First-principles data

According to r2SCAN, tetragonal In2S3 has a shear modulus G of 22.3 GPa, an elastic modulus of 59.2 GPa, a ν of 0.33, a volumetric mass density of 4.50 g/cm3, a hydrostatic bulk modulus of 57.1 GPa and a universal anisotropy index A^U of 1.5. Experiment gives it a density of 4.61 g/cm³ (β) and a bulk modulus of 63 GPa (powder, high-pressure X-ray diffraction).

According to r2SCAN, Mg4Rh7Sb6 [Im-3m] has an interband contribution to ε_2 at 0.5 eV of 27, an interband contribution to ε_2 at 0.75 eV of 31, an interband contribution to ε_2 at 1 eV of 29, an interband contribution to ε_2 at 1.25 eV of 24, an interband contribution to ε_2 at 1.5 eV of 23 and an interband contribution to ε_2 at 2 eV of 25.

At the r2SCAN level, Y3Ni8Pd [R3m] shows a 4d-projected local density of states at the Fermi level per eV per yttrium atom of 0.50, a 3d-projected local density of states at the Fermi level per eV per nickel atom of 0.82 and a 4d-projected local density of states at the Fermi level per eV per palladium atom of 0.25.

According to r2SCAN, tetragonal Ir2RuYB [No. 123] has a main component V_zz of the EFG tensor at Y of -0.95 ×10²¹ V/m², a (V_xx − V_yy)/V_zz at the Y site of 0.00 and a (V_xx − V_yy)/V_zz at the Ru site of 0.00.

According to r2SCAN, tetragonal PdRuSrGe2 [No. 119] has an interband contribution to ε_2 at 3 eV of 12 and an interband contribution to ε_2 at 5 eV of 5.3.

At the HISS level, triclinic MoN2F4 [No. 2] (under uniaxial strain of +0.8% in the [100] direction) shows a theoretical electronic band gap of 3.4 eV.

At the r2SCAN with spin–orbit coupling level, electrons as charge carriers in orthorhombic Mg6Ge2Si [No. 71] (remark: The undoped crystal's own electrons and holes change the coefficient by 10 μV/K or more up to 10¹⁹ per cm³ at 600 K and up to 10¹⁹ at 900 K, and the second set's often at heavier doping and lower temperature too. Those values hang on the gap, and on giving electrons and holes the same relaxation time. r2SCAN usually makes a gap too narrow. HSE06 gives these bands a gap of 0.47 eV) shows a Seebeck coefficient α for a doping density of 1e+18/cm³ at 600 K of -214 μV K⁻¹, a Seebeck coefficient α for a doping density of 1e+19/cm³ at 600 K of -319 μV K⁻¹, a Seebeck coefficient α for a doping density of 1e+20/cm³ at 600 K of -158 μV K⁻¹ and a Seebeck coefficient α for a doping density of 1e+21/cm³ at 600 K of -64 μV K⁻¹.

According to r2SCAN+rVV10, Cmcm CaAg(010) on Pm-3m MgAg(111) has a W_sep of 1.63 J/m², a minimum atom–atom distance between film and substrate of 2.83 angstrom and a contact potential difference Φ(CaAg) − Φ(MgAg) of -1.17 eV.

At the r2SCAN level, RuB4 [Pmmn] shows a stiffness coefficient c11 of 568 GPa, a stiffness coefficient c12 of 118 GPa, a stiffness coefficient c13 of 44.4 GPa, a stiffness coefficient c22 of 597 GPa, a stiffness coefficient c23 of 227 GPa and a stiffness coefficient c33 of 603 GPa.

At the r2SCAN with spin–orbit coupling level, hole transport in triclinic Nb3Y11O24 [No. 1] (remark: The holes are so heavy that they may hop rather than move in bands, which the calculation assumes) shows a Seebeck coefficient α for a doping density of 1e+18/cm³ at 900 K of 808 μV K⁻¹, a Seebeck coefficient α for a doping density of 1e+19/cm³ at 900 K of 609 μV K⁻¹, a Seebeck coefficient α for a doping density of 1e+20/cm³ at 900 K of 411 μV K⁻¹ and a Seebeck coefficient α for a doping density of 1e+21/cm³ at 900 K of 211 μV K⁻¹.

At the r2SCANh level, trigonal NiBaO2 [No. 152] (magnetic ordering: UUD) shows a magnetic moment per atom of 0.2 μB per atom.

At the r2SCAN level, orthorhombic AlCaSr2O4F [No. 69] shows a shear modulus G of 67.6 GPa, an elastic modulus of 167 GPa, a ν of 0.24, a volumetric mass density of 4.48 g/cm3, a hydrostatic bulk modulus of 105 GPa and a universal anisotropy index A^U of 0.12.

According to r2SCAN+rVV10, glassy SiB4.188N1.062 (2.272 g/cc) (remark: a learned potential made the glass) has a Young's modulus E of 199 GPa, a mean coordination number (MCN) of 4.60, a mean bond length of 1.797 angstrom, a formation energy E_f of -0.0379 eV atom⁻¹ and a pressure P of -2.4 GPa.

At the r2SCAN level, NiSi4P4 [P1] shows an average net Bader charge per Ni atom of -0.22 e, an average net Bader charge per Si atom of 1.57 e and an average net Bader charge per P atom of -1.52 e.

According to HSE06 with spin–orbit coupling, the AlAsP (P content 43.75%)–GaAs heterointerface grown on GaAs(001) has a conduction band discontinuity ΔE_c (positive if higher in GaAs) of 0.120 eV, a valence band discontinuity ΔE_v (positive if higher in AlAs0.5625P0.4375) of -0.730 eV, a theoretical band gap of AlAs0.5625P0.4375 of 1.914 eV and a theoretical band gap of GaAs of 1.304 eV.

According to r2SCAN, monoclinic Sc2S3 [No. 12] has an E_f of -2.2 eV atom⁻¹. Experiment gives Sc2S3 (Fddd) a formation enthalpy of -1171.5 kJ/mol, or -2.4284 eV/atom (298 K).

According to PET-OMat-S (machine-learned potential), the (110) surface of SrTl [Pm-3m] (17.0 Å film) has a γ_surf of 0.3 J/m².

According to r2SCAN, orthorhombic Al4PtCoY2 [No. 38] has a colour parameter L* of 78, a colour parameter a* of 1, a color parameter b* of 2 and a C* value in CIELAB color space of 2.

According to r2SCAN, tetragonal Cu2SrP2 [No. 139] has a plasma energy ħω_p of 2.49 eV, a root-mean-square Fermi velocity of 4.38 ×10⁵ m/s, a ρ_0 × λ of 37.8 ×10⁻¹⁶ Ω m², a minimum plasma frequency of 2.46 eV, a ħω_p (max) of 2.51 eV and a ρλ along the most favorable axis of 34.6 ×10⁻¹⁶ Ω m².

According to rVV10, trigonal Sn3Ti2S10 [No. 164] has a directionally averaged hole effective mass (harmonic mean) of 0.903 m_0.

At the r2SCAN level, tetragonal Cr3N2 [No. 139] shows a real relative permittivity (n² − k²) at 633 nm of 8.9 and an optical dielectric constant (imaginary part, 633 nm) of 18.

At the r2SCAN+U shifted to the HSE06 gap level, rhombohedral SnNiO3 [No. 148] shows an ordinary refractive index at 589 nm of 2.07 and a n_c(589 nm) of 2.04.

According to r2SCAN+D3(BJ), monoclinic C10H16N2O3Se4 [No. 15] (lattice parameters set to C10H16N2O3S4 values) has an average nearest-neighbor distance of 1.216 angstrom and an avg. 1NN shell distance (Se site) of 1.854 angstrom.

At the PBEsol level, monoclinic CdAuKS2 [No. 13] (lattice parameters set to KAuCdSe2 values) shows a K_0 of 13 GPa.

According to r2SCAN+rVV10 shifted to the HSE06 gap, monoclinic PuFeKS3 [No. 11] has a principal index of refraction at λ = 589 nm with vibration direction 32° from c of 2.20, a refractive index n_b at 589 nm of 3.33 and a n (λ = 589 nm, E at 48° to a) of 3.99.

At the r2SCAN+U level, tetragonal Ti8BaO16 [No. 82] shows a CBM effective mass of 4.50 m_0.

According to r2SCAN, orthorhombic InCu2Y [No. 51] has an interband contribution to ε_2 at 3 eV of 11 and an interband contribution to ε_2 at 5 eV of 7.1.

According to optB88-vdW, tetragonal CuNiAgTa [No. 119] has an E_f of 0.2 eV atom⁻¹.

At the r2SCAN+U level, tetragonal SnZrMnO6 [No. 102] shows an effective mass of conduction electrons within the a–b plane of 0.86 m_0 and an electron effective mass along c of 3.2 m_0.

At the HSE06 level, rhombohedral CrCl3 shows an ε_inf of 3.72, a refractive index n of 1.93, a linear birefringence of 0.232, a reflectance R (hν < E_g) of 0.101 and an electronic contribution to the polarizability of 10.1 Å³ per formula unit. As measured, CrCl3 (C2/m) has a refractive index of 2 (at 589 nm, only one index listed).

At the r2SCAN+rVV10 with HSE06 band edges level, monolayer α-In2Se3 (tetrahedral In down) on Ir(100) (remark: the sheet didn't stay whole; this method failed a lab check: a barrier's change between two contacts, against spectra) shows an E_c − E_F at the interface of 0.110 eV and an E_F − E_v at the interface of 1.43 eV.

At the r2SCAN level, hexagonal AgPt3B [No. 187] shows a Pt 5d orbital occupancy per atom of 8.9, an occupied Pt 5d band center relative to the Fermi level of -3.50 eV, an Ag 4d orbital occupancy per atom of 9.9, an occupied Ag 4d band center relative to the Fermi level of -3.87 eV, a B 2p orbital occupancy per atom of 2.5 and an occupied B 2p band center relative to the Fermi level of -5.54 eV.